Computed values

AgAuS2 [C2/m], +2.25% biaxial strain in the (010) plane by r²SCAN-L -> density of states within about 0.2 eV of the Fermi level 0.087 states/eV per atom
W2MoAl [P42/mmc] by r²SCAN -> interband ε2 (3 eV) 23, interband ε2 (5 eV) 17
SrZnPt2Sn [I-4m2] by GGA-PBEsol -> lowest optical phonon at the zone centre (negative if imaginary) 78.34 cm⁻¹, resistivity from phonons at 300 K (in the basal plane) 12.98 μΩ cm, resistivity from phonons at 300 K (along c) 18.89 μΩ cm, electron-phonon coupling constant λ 0.418, electrons' mean free path at 300 K 8.885 nm
CaHf4N6 [Cmcm] by r²SCAN -> elastic constant (C44) 127 GPa, elastic constant (C55) 78.1 GPa, elastic constant (C66) 115 GPa
MgFeTeO6 [P312] by r²SCAN+U and HSE06 -> highest polar longitudinal frequency 725 cm-1
Pt3CuSi5 [C2/c] by r²SCAN -> width of hyperbolic range 0.00 eV, mean interband ε2 from 800 to 2500 nm 36
WCo₆Al [No. 225] by r²SCAN -> bulk modulus 199 GPa
Y₂Mg₃Ga₄ [No. 64] by r²SCAN -> permittivity at 633 nm (ε1) -6.5, permittivity at 633 nm (ε2) 26
In2GeBi2 [C2/m], on the lattice of In2SnBi2 by BLYP (remark: doubtful) -> density of states within about 0.2 eV of the Fermi level 0.378 states/eV per atom
Ag₂HgO₂ [No. 96] by r²SCAN -> field gradient Vzz (Ag) -19.6 ×10²¹ V/m², field gradient's asymmetry (Ag) 0.11, field gradient Vzz (O) 7.89 ×10²¹ V/m², field gradient's asymmetry (O) 0.40, quadrupole coupling size (O) 4.88 MHz, highest NQR line (O) 1.42 MHz
BaB₂Br₈ [No. 15] by r²SCAN+rVV10 -> volume 30.3 Å³ per atom
xenotime HoPO₄ by r²SCAN+D3 -> energy of formation -3.37 eV per atom [observed: formation enthalpy = -1972 kJ/mol (powder, 298.15 K, oxide-melt solution calorimetry)]